Calculated properties

We ran DFT-r2SCAN on Al₄Ni₂Li (P4/mmm, tetragonal) and found that its electrical resistivity at 300 K is 6.0 μΩ-cm. We ran DFT-r2SCAN on ZrRuPtSi2 (I-4m2) and found that its formation energy is -0.93 eV/atom. When wurtzite CdO (P63mc) is calculated with WC, the volume is 16.3 Å³ per atom. When CdO (Fm-3m) is measured, the volume is 12.94 Å³/atom (diffraction). We ran DFT-r2SCAN on Al₂DyLa₅ (Pmmn, orthorhombic) (remark: 4f moments left out; the magnetic order is undecided) and found that its largest local moment is 0.09 μB, its net magnetization is 0.03 T, its magnitude of the spin polarisation P at the Fermi energy is 2 % and its energy advantage of parallel spin alignment over the best alternative arrangement is 1 meV per magnetic atom. We ran r²SCAN+D4 on ordered CI₂.₅Cl₄.₅ (P1, triclinic) and found that its formation energy is -0.15 eV/atom. We ran r²SCAN+rVV10 on rubidium tin tribromide (Pnma, orthorhombic) and found that its ρ is 4.12 g/cc, its energy relative to competing phases is 23 meV/atom and its cohesive energy of the solid is 3.06 eV/atom. When delta-niobium dihydride (-1.2% uniaxial deformation along [001]) is calculated with RPBE, the theoretical energy band gap is 0.00 eV. When ReSnS₂Se₂ (P2/m, monoclinic) is calculated with rev-vdW-DF2, the formation energy is -0.29 eV/atom.